Crystal, Space group, Case, lab value, Theory, Remark, Result
cubic GaSb(110) on top of cubic PbS(100), -, -, -, r2SCAN+rVV10, -, work of separation 0.48 J/m²; shortest distance across 2.40 Å
tetragonal ordered Y2Si0.5Ge0.5S(1 0 0) slab, "I-4m2, no. 119", 5.6 Å thick film, -, SG4, -, work function 3.41 eV
tetragonal BaAu2Ge, "I-4m2, no. 119", -, -, r²SCAN, -, shear modulus 16.5 GPa; Young's modulus 45.3 GPa; Poisson ratio 0.37; density 9.35 g/cm³; hydrostatic bulk modulus 59.5 GPa; universal anisotropy index 2.4
BaCeCl4, C2/c, -, -, HSE06, -, sizes of the largest moments within atomic spheres (Ce) 1.03 μB
fluorite-type SrCl2, -, -, volume = 28.30 Å³/atom (diffraction), "PET-OMATPES (a learned potential that was trained on r2SCAN), at its own relaxed structure and not DFT's", -, volume 28.6 Å³ per atom
orthorhombic VCrNiIr, "Pmmm, no. 47", -, -, r²SCAN, -, mean Bader basin volume (V) 9.4 Å³; mean Bader basin volume (Cr) 10.2 Å³; mean Bader basin volume (Ni) 12.0 Å³; mean Bader basin volume (Ir) 18.8 Å³
orthorhombic Ru2Ge, "Pnma, no. 62", -, -, r²SCAN, -, plasma frequency 3.43 eV; rms Fermi velocity 2.79 ×10⁵ m/s; resistivity times mean free path 13.0 ×10⁻¹⁶ Ω m²; lowest plasma frequency 2.66 eV; highest plasma frequency 4.35 eV; resistivity times mean free path along best axis 8.67 ×10⁻¹⁶ Ω m²
K2AuSb, Cmcm, -, -, r2SCAN+rVV10, -, quadrupole coupling size (Sb) 193 MHz; highest NQR line (Sb) 57.9 MHz
monoclinic La2NH3, "C2/m, no. 12", -, -, r²SCAN, -, field gradient Vzz (N) -0.82 ×10²¹ V/m²; field gradient's asymmetry (N) 0.46; quadrupole coupling size (N) 0.404 MHz; highest NQR line (N) 0.350 MHz
hexagonal BaZnSn, "P63/mmc, no. 194", conduction electrons, -, r2SCAN with spin–orbit coupling, "The undoped crystal's own electrons and holes change the coefficient by 10 μV/K or more up to 10²¹ per cm³ at 300 K, up to 10²¹ at 600 K and up to 10²¹ at 900 K, and the second set's often at heavier doping and lower temperature too. Those values hang on the overlap, and on giving electrons and holes the same relaxation time. r2SCAN can close a real gap", Seebeck coefficient at 600 K (doping 1e+19 per cm³) -10 μV/K; Seebeck coefficient at 600 K (doping 1e+20 per cm³) -13 μV/K; Seebeck coefficient at 600 K (doping 1e+21 per cm³) -31 μV/K
trigonal CsCu3O2, "P-3m1, no. 164", "platinum dopant on a copper site, Pt doping level: 11.1%", -, RS-DDH, "doubtful: a hybrid seldom loses a moment, so this one has probably kept a false state from its start", calculated widest gap near the Fermi level 2.325 eV; calculated gap between filled and empty levels 0.000 eV; net spin moment of the cell 0.000 μB; largest spin moment on one atom 0.000 μB
BaMnF5, P212121, -, -, r2SCAN+U and HSE06, -, elastic constant (C44) 26.4 GPa; elastic constant (C55) 15.9 GPa; elastic constant (C66) 35.6 GPa